Calculated properties

| Crystal | Space group | System | Theory | Remark | Result | experiment |
|---|---|---|---|---|---|---|
| dicobalt silicide/zinc selenide (001) interface | - | - | DFT (r2SCAN) | - | interface energy E_int 1.74 J m-2 | - |
| titanium chromium sulfide (TiCr2S6) | C2/m | - | rVV10 | - | average distance from S to its 3 nearest neighbors 2.394 Å | - |
| Mg2GaAl | C2/m | - | DFT (r2SCAN) | - | interband ε2 at 3 eV 9.5; interband ε2 at 5 eV 1.6 | - |
| SrZn(CN2)2 | Cmcm | holes | HSE06+SOC | - | Seebeck coefficient (1e+18 cm⁻³ doping, 600 K) 686 uV/K; Seebeck coefficient (1e+19 cm⁻³ doping, 600 K) 488 uV/K; Seebeck coefficient (1e+20 cm⁻³ doping, 600 K) 293 uV/K; Seebeck coefficient (1e+21 cm⁻³ doping, 600 K) 122 uV/K | - |
| Hg-Pt-Al compound HgPt3Al8 | Pm-3m | - | MACE-MPA-0 (machine-learned potential) | - | bulk modulus B0 102 GPa | - |
| monoclinic gallium oxide (100)/rhombohedral LiRhO2(10-14) interface | - | - | r2SCAN+rVV10 | - | work of separation (WoS) 2.51 J m-2; d_min (film–substrate) 1.98 Å; potential step due to the interface dipole 0.236 eV | - |
| As2O3 | P63mc | P = 12 GPa | DFT (r2SCAN) | - | a-axis length 6.877 Å; c lattice constant 5.131 Å; ρ 6.254 g cm⁻³; mean nearest-neighbour distance 1.854 Å; avg. 1NN shell distance (As site) 2.177 Å | As2O3 (arsenolite, Fd-3m) at ambient pressure: density 3.86 g/cm³ (298 K) |
| francium iridium fluoride (Fr3IrF6) | C2/m | - | r2SCAN shifted to the HSE06 gap | - | long-wavelength limit of the optical refractive index n∞ 1.62; optical dielectric constant 2.61; real part of the complex refractive index at 589 nm 1.63; long-wavelength birefringence 0.001; birefringence at 589 nm 0.002; Abbe's number 63 | - |
| Y-Sc-Zn-Ga compound YScZnGa | F-43m | - | DFT (r2SCAN) | - | DOS(EF) 0.64 per eV per atom | - |
| alpha-Al2O3 | R-3c | C on Al's site next to F on O's site | PBE0 | C_Al–F_O(-3) has rearranged away from the named sites; C_Al–F_O can rearrange into a lower defect | trap level Et − Ev (0/3-) 5.81 eV | - |
| Y-Sc-Al compound YSc5Al3 | P63/mcm | - | DFT (r2SCAN) | metallic, and in good metals electrons carry most of the heat | bulk modulus divided by modulus of rigidity 1.40; vl 6.41 km/s; transverse wave speed cT 3.88 km/s; average elastic wave velocity vm 4.29 km/s; Debye temperature 454 K; amorphous limit of the lattice thermal conductivity 1.0 W m⁻¹ K⁻¹ | - |
| Li5AtCl4 | P3m1 | - | hybrid DFT (HSE06) | - | theoretical electronic band gap 3.21 eV | - |
| CuCo4AlSe8 | F-43m | - | DFT (r2SCAN) | - | Se 4p-band center vs. VBM (occupied states) -3.65 eV | - |
| barium strontium silicide (BaSrSi) | Pnma | - | DFT (r2SCAN) | - | energy above the convex hull 0.0 meV per atom; cohesive energy Ec 3.31 eV atom⁻¹; ρ 3.87 g cm⁻³ | - |
| barium indium oxide (BaIn2O4) | R-3m | - | HSE06+D3 | - | volume per atom 17.0 A^3/atom | BaIn2O4 (P21/c): volume 14.68 Å³/atom (diffraction) |
| Lu-Ag-Sn compound LuAgSn | P-62m | - | Eliashberg theory (on r2SCAN's linear response, with PBEsol's spin-orbit correction) | - | electronic heat capacity coefficient calculated with r2SCAN, after any correction for spin-orbit interaction 0.99 mJ/(mol K²); anisotropic Eliashberg Tc (r2SCAN, with any spin-orbit correction) 0.0 K; λ 0.12; superconducting critical temperature Tc (isotropic Migdal–Eliashberg, r2SCAN, with any spin–orbit coupling correction) 0.0 K; λ⟨ω²⟩ (r2SCAN, with any SOC correction) 18 meV²; ωln 9.8 meV | - |
| silver cadmium gallium selenide (AgCd2GaSe4) | I-42m | T = 300 K | r2SCAN+rVV10 | - | upper cut-off frequency enclosing 50% of the integrated spectral thermal conductivity κ(ω) 20 1/cm; upper cut-off frequency enclosing 90% of the integrated spectral thermal conductivity κ(ω) 70 1/cm | - |
| DyAsSe | Pnma | - | DFT (r2SCAN) | - | CIELAB lightness L* 72; CIELAB a* (+ red, − green) -2; CIELAB b* 11; CIELAB chroma C* 12 | - |
| HfSiCSn | R3m | using the GeSiCSn cell parameters | hybrid DFT (HSE06) | - | minimum optical phonon frequency ω_min at the Γ point (imaginary modes negative) -222.4 1/cm | - |
| KNi3P3O11 | P21/c | - | r2SCAN+U | - | shear modulus of elasticity 51 GPa; elastic modulus 128 GPa | - |
| niobium sulfide (Nb3S5) | P1 | - | DFT (r2SCAN) | - | shortest Nb–S bond length 2.37 Å | - |
| calcium iron cobalt germanide (CaFeCoGe2) | I-4m2 | - | DFT (r2SCAN) | - | maximum spin moment within an atomic sphere 2.52 μ_B | - |
| cubic silver oxide (110)/rhombohedral calcium cyanamide (11-20) interface | - | - | r2SCAN+rVV10 with HSE06 band edges | - | valence band offset Ev(Ag2O) − Ev(CaCN2) 0.606 eV; conduction band offset Ec(Ag2O) − Ec(CaCN2) -3.22 eV | - |
| strontium aluminum silicide (Sr2Al2Si) | C2/m | - | DFT (r2SCAN) | metallic, and in good metals electrons carry most of the heat | bulk modulus divided by modulus of rigidity 1.32; vl 5.36 km/s; transverse wave speed cT 3.29 km/s; average elastic wave velocity vm 3.63 km/s; Debye temperature 356 K; amorphous limit of the lattice thermal conductivity 0.72 W m⁻¹ K⁻¹ | - |